Compound, Symmetry, Case, Functional, Remark, Result, measured
AgAsSe, #62, -, HSE06, -, calculated minimum direct band gap 0.10 eV; calculated SOC-corrected band gap 0.00 eV, -
Ta3TeI6Br, P3m1, -, HSE06+D3, -, calculated minimum direct band gap 1.11 eV; calculated SOC-corrected band gap 1.02 eV; crystal density 7.79 g/cm^3; energy above the lowest-energy combination of other phases 25 meV/atom, -
lithium barium silver sulfide LiBaAgS₂, #67, -, r²SCAN, -, calculated minimum direct band gap 1.85 eV, -
sodium promethium bismuth sulfide Na₂PmBiS₄, #10, -, HSE06, 4f levels left out, calculated minimum direct band gap 2.86 eV, -
potassium nickel rhodium oxide K₂NiRh₂O₆, #12, -, r2SCAN+U, -, calculated minimum direct band gap 0.20 eV, -
Na₃LaTi₂Nb₂O₁₂, #5, -, HSE06, -, calculated minimum direct band gap 3.66 eV; calculated SOC-corrected band gap 3.65 eV, -
Li₆MnFe(CO₃)₂(PO₄)₂, #6, -, HSE06, -, calculated minimum direct band gap 4.33 eV, -
Bi3(TeO6)(BO3), P63, on the r2SCAN structure, PBE0, -, calculated minimum direct band gap 4.84 eV, -
CdSc₂S₄ thiospinel, -, r²SCAN-relaxed geometry, r2SCAN0, -, calculated minimum direct band gap 2.93 eV, band gap = 2.3 eV (spinel)
C16H17ClO, P-1, -, r2SCAN+rVV10, -, calculated minimum direct band gap 3.38 eV, -
Ag2ZnGeTe4, I-4, -, HSE06, -, calculated minimum direct band gap 0.90 eV; calculated SOC-corrected band gap 0.68 eV, -
rubidium lead cobalt fluoride Rb₂PbCoF₆, #12, -, HSE06, -, calculated minimum direct band gap 5.10 eV; calculated SOC-corrected band gap 4.92 eV, -
TaAsO₄, #12, -, HSE06, -, calculated minimum direct band gap 4.76 eV; calculated SOC-corrected band gap 4.68 eV; calculated SOC-corrected minimum direct gap 4.72 eV, -
MgNiFe₂Mo₂O₈, #12, -, r2SCAN+U, -, calculated minimum direct band gap 1.49 eV, -
Cs2CaMgSb2, P-4m2, -, HSE06, -, calculated minimum direct band gap 1.90 eV; calculated SOC-corrected band gap 1.61 eV; calculated SOC-corrected minimum direct gap 1.72 eV, -
cesium terbium erbium selenide Cs₃TbEr₂Se₆, #12, -, r2SCAN+rVV10, 4f levels left out, calculated minimum direct band gap 2.53 eV, -
olivine-type Mg₂SiSe₄, -, -, HSE06, -, calculated minimum direct band gap 3.07 eV, -
Cd3IrO6, Ia-3, -, HSE06, -, calculated minimum direct band gap 1.38 eV, -
GdCmV2O8, I-4m2, -, HSE06, -, calculated minimum direct band gap 4.12 eV; calculated SOC-corrected band gap 3.37 eV, -
ZnInGaTe₂Se₂, #5, -, r2SCAN+rVV10, -, calculated minimum direct band gap 1.35 eV; calculated SOC-corrected band gap 1.19 eV, -
FrH2I, Pmmn, -, HSE06, -, calculated minimum direct band gap 5.39 eV; calculated SOC-corrected band gap 5.03 eV; calculated SOC-corrected minimum direct gap 5.06 eV, -
As₂Te₂S, #166, -, HSE06, -, calculated minimum direct band gap 1.07 eV; calculated SOC-corrected band gap 0.82 eV; calculated SOC-corrected minimum direct gap 0.84 eV, -
cesium bismuth vanadium oxide CsBi₂VO₆, #9, -, r2SCAN+rVV10, -, calculated minimum direct band gap 3.17 eV, -
chromium(III) oxide, #12, -, r2SCAN+U, -, calculated minimum direct band gap 2.43 eV, "Cr2O3 (corundum, R-3c): smallest direct gap = 3.2 eV (film, 300 K, UV-Vis-IR absorption)"
MgFeGeO₄, #74, -, HSE06, -, calculated minimum direct band gap 2.58 eV, -
huntite-type YSc₃(BO₃)₄, -, -, HSE06, -, calculated minimum direct band gap 6.77 eV; calculated SOC-corrected band gap 6.57 eV, -
chopinite trimagnesium phosphate, -, -, HSE06, -, calculated minimum direct band gap 7.30 eV, -
La₃InSiTe₇, #173, -, HSE06, -, calculated minimum direct band gap 0.85 eV; calculated SOC-corrected band gap 0.64 eV, -
MgBe3Te4, I-42m, -, HSE06, -, calculated minimum direct band gap 2.76 eV, -
Rb₃MgRh₃Sn₃O₁₄, #1, -, HSE06, -, calculated minimum direct band gap 1.00 eV, -
bismuth titanium vanadium oxide Bi₆TiV₂O₁₆, #5, -, r²SCAN, -, calculated minimum direct band gap 2.57 eV; calculated SOC-corrected band gap 2.56 eV, -
Ag3TiF7, R3m, -, HSE06, -, calculated minimum direct band gap 3.47 eV; calculated SOC-corrected band gap 3.31 eV, -